DFT results

Ti7AlN2 [Fm-3m] was studied in PBEsol+DMFT, where its electronic heat capacity coefficient γ equals 44.27 mJ/(mol K²). Ti2Mn4Ga3 [C2/m] was studied in DFT-r2SCAN, where its energy above hull equals 47 meV/atom, its cohesive energy equals 3.70 eV/atom, its states at Fermi level equals 0.24 per eV per atom, its unenhanced Sommerfeld coefficient equals 5.04 mJ/(mol K²) and its density equals 6.48 g/cm³. La<sub>2</sub>Pt<sub>4</sub>ZnAl<sub>3</sub> [#115] was studied in DFT-r2SCAN, where its energy above hull equals 15 meV/atom, its cohesive energy equals 5.40 eV/atom, its states at Fermi level equals 0.74 per eV per atom, its unenhanced Sommerfeld coefficient equals 17.5 mJ/(mol K²), its density equals 10.26 g/cm³ and its formation energy with spin-orbit coupling equals -1.100 eV/atom. Within DFT-r2SCAN, Mn<sub>3</sub>Sn<sub>2</sub> [#62] is found to have an energy above hull of 0.0 meV/atom, a cohesive energy of 3.30 eV/atom, a states at Fermi level of 0.58 per eV per atom, an unenhanced Sommerfeld coefficient of 6.85 mJ/(mol K²), a density of 7.24 g/cm³ and a formation energy with spin-orbit coupling of -0.061 eV/atom. 2H-NbS2 [P63/mmc] was studied in PBEsol+DMFT, where its electronic heat capacity coefficient γ equals 7.713 mJ/(mol K²). Measurements on it find a Sommerfeld coefficient of 18.39 mJ/(mol K²) (below 10 K, from the heat capacity, on a polycrystal). Ta<sub>3</sub>B<sub>2</sub>S [#194] was studied in DFT-r2SCAN, where its energy above hull equals 95 meV/atom, its cohesive energy equals 7.38 eV/atom, its states at Fermi level equals 0.25 per eV per atom, its unenhanced Sommerfeld coefficient equals 3.48 mJ/(mol K²), its density equals 12.36 g/cm³ and its formation energy with spin-orbit coupling equals -0.841 eV/atom. Sc6CoIr5 [Cmmm] was studied in DFT-r2SCAN, where its energy above hull equals 0.0 meV/atom, its cohesive energy equals 6.38 eV/atom, its states at Fermi level equals 0.19 per eV per atom, its unenhanced Sommerfeld coefficient equals 5.5 mJ/(mol K²), its density equals 10.86 g/cm³ and its formation energy with spin-orbit coupling equals -0.990 eV/atom. pyrite-type RuS<sub>2</sub> (at 3 GPa) was studied in PET-OMAD-S (machine-learned potential), where its lowest optical phonon at the zone centre (negative if imaginary) equals 173.8 cm⁻¹, its mean linear thermal expansion coefficient at 300 K equals 6.504 10⁻⁶/K, its mean Grüneisen parameter at 300 K equals 1.551, its heat capacity at constant pressure at 300 K equals 62.61 J/(mol K) and its entropy at 298.15 K equals 56.46 J/(mol K). Experiment gives RuS2 (Pa-3) at ambient pressure a standard entropy of 56.04 J/(mol K) (powder, 298.15 K, adiabatic calorimetry). Experiment gives RuS2 (pyrite type, Pa-3) at ambient pressure a heat capacity of 62.2 J/(mol K) (298 K). Within DFT-r2SCAN, SrScAu [P4/nmm] is found to have an energy above hull of 67 meV/atom, a cohesive energy of 3.67 eV/atom, a states at Fermi level of 1.14 per eV per atom, an unenhanced Sommerfeld coefficient of 8.07 mJ/(mol K²), a density of 6.38 g/cm³ and a formation energy with spin-orbit coupling of -0.627 eV/atom. Within DFT-r2SCAN, LaFeIn<sub>5</sub> [#123] is found to have an energy above hull of 39 meV/atom, a cohesive energy of 3.25 eV/atom, a states at Fermi level of 0.35 per eV per atom, an unenhanced Sommerfeld coefficient of 5.74 mJ/(mol K²) and a density of 7.47 g/cm³. Y<sub>6</sub>Sb<sub>5</sub>S [#12] was studied in r2SCAN+rVV10, where its energy above hull equals 16 meV/atom, its cohesive energy equals 5.13 eV/atom, its states at Fermi level equals 0.19 per eV per atom, its unenhanced Sommerfeld coefficient equals 5.3 mJ/(mol K²), its density equals 5.78 g/cm³ and its formation energy with spin-orbit coupling equals -1.540 eV/atom. Within DFT-r2SCAN, La<sub>4</sub>PdSi<sub>3</sub> [#25] is found to have an energy above hull of 53 meV/atom, a cohesive energy of 5.01 eV/atom, a states at Fermi level of 0.62 per eV per atom, an unenhanced Sommerfeld coefficient of 11.76 mJ/(mol K²) and a density of 5.92 g/cm³. Within DFT-r2SCAN, amorphous Fe51Co34B15 (remark: a learned potential made the glass) is found to have a vibrational entropy at 300 K of 3.13 k_B per atom and a zero-point energy of 46.0 meV/atom. SrPt<sub>2</sub>O<sub>4</sub> [#88] was studied in DFT-r2SCAN, where its energy above hull equals 36 meV/atom, its cohesive energy equals 4.91 eV/atom, its states at Fermi level equals 0.48 per eV per atom, its unenhanced Sommerfeld coefficient equals 7.98 mJ/(mol K²), its density equals 9.62 g/cm³ and its formation energy with spin-orbit coupling equals -1.435 eV/atom. BaCuSi [#198] was studied in DFT-r2SCAN, where its energy above hull equals 21 meV/atom, its cohesive energy equals 3.89 eV/atom, its states at Fermi level equals 0.45 per eV per atom, its unenhanced Sommerfeld coefficient equals 3.18 mJ/(mol K²) and its density equals 5.25 g/cm³. W<sub>3</sub>VSe<sub>8</sub> [#187] was studied in PBEsol+DMFT, where its electronic heat capacity coefficient γ equals 14.62 mJ/(mol K²). Within DFT-PBEsol, ScCuSe<sub>2</sub> [#12] is found to have a lowest optical phonon at the zone centre (negative if imaginary) of 74.79 cm⁻¹, a mean linear thermal expansion coefficient at 300 K of 13.72 10⁻⁶/K, a mean Grüneisen parameter at 300 K of 1.315, a heat capacity at constant pressure at 300 K of 96.16 J/(mol K) and an entropy at 298.15 K of 139.76 J/(mol K). CuPtS4 [C2/c] was studied in r2SCAN+rVV10, where its vibrational entropy (50 K) equals 22.8 J/(mol K), its vibrational entropy (100 K) equals 59.4 J/(mol K), its vibrational entropy (200 K) equals 125.4 J/(mol K), its vibrational entropy (298 K) equals 175.2 J/(mol K), its vibrational entropy (600 K) equals 272.4 J/(mol K) and its vibrational entropy (1000 K) equals 347.4 J/(mol K). Gd<sub>6</sub>Zn<sub>23</sub> [#225] was studied in DFT-r2SCAN, where its energy above hull equals 20 meV/atom, its cohesive energy equals 2.33 eV/atom, its states at Fermi level equals 0.37 per eV per atom, its unenhanced Sommerfeld coefficient equals 25.2 mJ/(mol K²) and its density equals 8.08 g/cm³. Within DFT-r2SCAN, BaCu<sub>2</sub>Sn<sub>2</sub> [#12] is found to have an energy above hull of 34 meV/atom, a cohesive energy of 3.65 eV/atom, a states at Fermi level of 0.41 per eV per atom, an unenhanced Sommerfeld coefficient of 4.90 mJ/(mol K²), a density of 6.81 g/cm³ and a formation energy with spin-orbit coupling of -0.383 eV/atom. DySe [#225] was studied in DFT-r2SCAN, where its energy above hull equals 0.0 meV/atom, its states at Fermi level equals 0.47 per eV per atom, its unenhanced Sommerfeld coefficient equals 2.20 mJ/(mol K²) and its density equals 8.52 g/cm³. Within r2SCAN+rVV10, AgMg<sub>2</sub>InSe<sub>4</sub> [#121] is found to have a vibrational entropy (50 K) of 54.4 J/(mol K), a vibrational entropy (100 K) of 124.8 J/(mol K), a vibrational entropy (200 K) of 232.0 J/(mol K), a vibrational entropy (298 K) of 304.8 J/(mol K), a vibrational entropy (600 K) of 440.0 J/(mol K) and a vibrational entropy (1000 K) of 540.8 J/(mol K). AgNiS<sub>2</sub> [#194] (+0.75% biaxial strain in the (0001) plane) was studied in PBEsol+DMFT, where its electronic heat capacity coefficient γ equals 8.624 mJ/(mol K²). Within DFT-r2SCAN, Nb<sub>4</sub>W<sub>3</sub>Mn [#123] is found to have an energy above hull of 54 meV/atom, a cohesive energy of 6.60 eV/atom, a states at Fermi level of 0.65 per eV per atom, an unenhanced Sommerfeld coefficient of 12.32 mJ/(mol K²), a density of 12.31 g/cm³ and a formation energy with spin-orbit coupling of 0.013 eV/atom. SrCrTeO<sub>6</sub> [#149] was studied in DFT-r2SCAN, where its vibrational entropy (50 K) equals 13.5 J/(mol K), its vibrational entropy (100 K) equals 44.1 J/(mol K), its vibrational entropy (200 K) equals 110.7 J/(mol K), its vibrational entropy (298 K) equals 169.2 J/(mol K), its vibrational entropy (600 K) equals 300.6 J/(mol K) and its vibrational entropy (1000 K) equals 408.6 J/(mol K). Y4ZrZn5 [P4/mmm] was studied in DFT-r2SCAN, where its energy above hull equals 17 meV/atom, its cohesive energy equals 3.31 eV/atom, its states at Fermi level equals 0.76 per eV per atom, its unenhanced Sommerfeld coefficient equals 17.9 mJ/(mol K²) and its density equals 5.91 g/cm³. ordered GaP<sub>0.25</sub>As<sub>0.75</sub> [#6] was studied in DFT-PBEsol, where its lowest optical phonon at the zone centre (negative if imaginary) equals 56.46 cm⁻¹, its mean linear thermal expansion coefficient at 300 K equals 6.033 10⁻⁶/K, its mean Grüneisen parameter at 300 K equals 0.762, its heat capacity at constant pressure at 300 K equals 46.04 J/(mol K) and its entropy at 298.15 K equals 62.32 J/(mol K). La2ZnInSe5 [Cmc21] was studied in r2SCAN+rVV10, where its energy above hull equals 81 meV/atom, its cohesive energy equals 4.48 eV/atom, its states at Fermi level equals 0.37 per eV per atom, its unenhanced Sommerfeld coefficient equals 7.83 mJ/(mol K²) and its density equals 6.27 g/cm³. RbBS2 [R-3c] was studied in r2SCAN+rVV10, where its vibrational entropy (50 K) equals 25.2 J/(mol K), its vibrational entropy (100 K) equals 55.2 J/(mol K), its vibrational entropy (200 K) equals 97.6 J/(mol K), its vibrational entropy (298 K) equals 127.2 J/(mol K), its vibrational entropy (600 K) equals 188.0 J/(mol K) and its vibrational entropy (1000 K) equals 236.8 J/(mol K). HfZr6In [P4/mmm] was studied in DFT-r2SCAN, where its energy above hull equals 50 meV/atom, its cohesive energy equals 5.47 eV/atom, its states at Fermi level equals 1.19 per eV per atom, its unenhanced Sommerfeld coefficient equals 22.56 mJ/(mol K²), its density equals 7.64 g/cm³ and its formation energy with spin-orbit coupling equals -0.113 eV/atom. Ta<sub>2</sub>O<sub>5</sub> [#12] was studied in r2SCAN+rVV10, where its isochoric heat capacity (50 K) equals 21.7 J/(mol K), its isochoric heat capacity (100 K) equals 59.5 J/(mol K), its isochoric heat capacity (200 K) equals 107.8 J/(mol K), its isochoric heat capacity (298 K) equals 132.3 J/(mol K), its isochoric heat capacity (600 K) equals 160.3 J/(mol K) and its isochoric heat capacity (1000 K) equals 168.7 J/(mol K). Experiment gives Ta2O5 (phase not stated) a heat capacity of 135.1 J/(mol K) (298 K). LaV<sub>3</sub>O<sub>9</sub> [#20] was studied in DFT-r2SCAN, where its vibrational entropy (50 K) equals 36 J/(mol K), its vibrational entropy (100 K) equals 96 J/(mol K), its vibrational entropy (200 K) equals 207 J/(mol K), its vibrational entropy (298 K) equals 294 J/(mol K), its vibrational entropy (600 K) equals 481 J/(mol K) and its vibrational entropy (1000 K) equals 636 J/(mol K).